Computed values

Calculations on PbReO₄Cl (#31) with r2SCAN meta-GGA yield a volume per atom of 17 Å³/atom. In the lab, PbReO4Cl (Pmn21) shows a volume of 17.10 Å³/atom (173 K, diffraction).

Calculations on SrCdSn2O6 (R3) with r2SCAN meta-GGA yield a volume per atom of 13 Å³/atom.

Calculations on PbUO₂(SeO₃)₂ (#26) with r2SCANh yield a volume per atom of 17 Å³/atom. In experiments on it, the volume is 16.25 Å³/atom (293 K, diffraction).

Calculations on intermetallic W₄Pt (#166) with r2SCAN+SOC yield a volume per atom of 16 Å³/atom.

With Stillinger-Weber (force field), we obtain for Cd₅ZnS₄TeSe (#6) a volume per atom of 26 Å³/atom.

With r2SCAN meta-GGA, we obtain for CuAl (P4/mmm) a volume per atom of 13 Å³/atom. Measurements on CuAl (C2/m) find a volume of 14.03 Å³/atom (diffraction).

With r2SCAN meta-GGA, we obtain for Cu₄MgO₅ (copper magnesium oxide) (#87) a volume per atom of 10 Å³/atom.

Calculations on intermetallic Ca₃In (#194) with r2SCAN meta-GGA yield a volume per atom of 34 Å³/atom.

With r2SCAN meta-GGA, we obtain for zinc monoselenide (ZnSe) (pressurized to 1 GPa) a volume per atom of 22 Å³/atom. Experiment gives ZnSe (F-43m) at ambient pressure a volume of 22.55 Å³/atom (diffraction).

With WC, we obtain for ordered Hg₀.₂₅Zn₀.₇₅Te (#8) a volume per atom of 29 Å³/atom.

Calculations on intermetallic Ta₄Fe₃Ru (#123) with r2SCAN meta-GGA yield a volume per atom of 15 Å³/atom.

With r2SCAN meta-GGA, we obtain for Rb2SiTe3O12 (R-3m) a volume per atom of 13 Å³/atom.

With r2SCAN meta-GGA, we obtain for Fe₂CrGe (iron chromium germanide) (#216) a volume per atom of 13 Å³/atom.

Calculations on C₈H₁₀K₂N₂Zn (#15) with r2SCAN+rVV10 yield a volume per atom of 13 Å³/atom. When it is measured, the volume is 14.08 Å³/atom (170 K, diffraction).

With PET-OMat-S (machine-learned potential), we obtain for CsNdS₂ (cesium neodymium sulfide) (#194) a volume per atom of 32 Å³/atom.

With HSEsol, we obtain for iridium monoboride (IrB) (#129) a volume per atom of 10 Å³/atom.

Calculations on Mo₂Re₂S₃Te₅ (#156) (pressurized to 2 GPa) with r2SCAN+rVV10 yield a volume per atom of 22 Å³/atom.

With OFR2, we obtain for intermetallic MgY₂Al (#225) a volume per atom of 24 Å³/atom.

Calculations on intermetallic MoPd₄ (#87) with r2SCAN meta-GGA yield a volume per atom of 15 Å³/atom.

With r2SCAN meta-GGA, we obtain for intermetallic CaIn₃ (#221) a volume per atom of 26 Å³/atom.

Calculations on Sc2TaNbGe2 (P-4m2) with rev-vdW-DF2 yield a volume per atom of 19 Å³/atom.

Calculations on TaCuNiPd (P21/m) (1 + 1 superlattice) with PET-OMat-S (machine-learned potential) yield a volume per atom of 14 Å³/atom.

With r2SCAN meta-GGA, we obtain for intermetallic VW₈Mo₄ (#166) a volume per atom of 16 Å³/atom.

With GFN1-xTB (tight binding), we obtain for B₄P₃Sb (#156) (uniaxial strain ∥ [11̄00]: +0.5%) a volume per atom of 13 Å³/atom.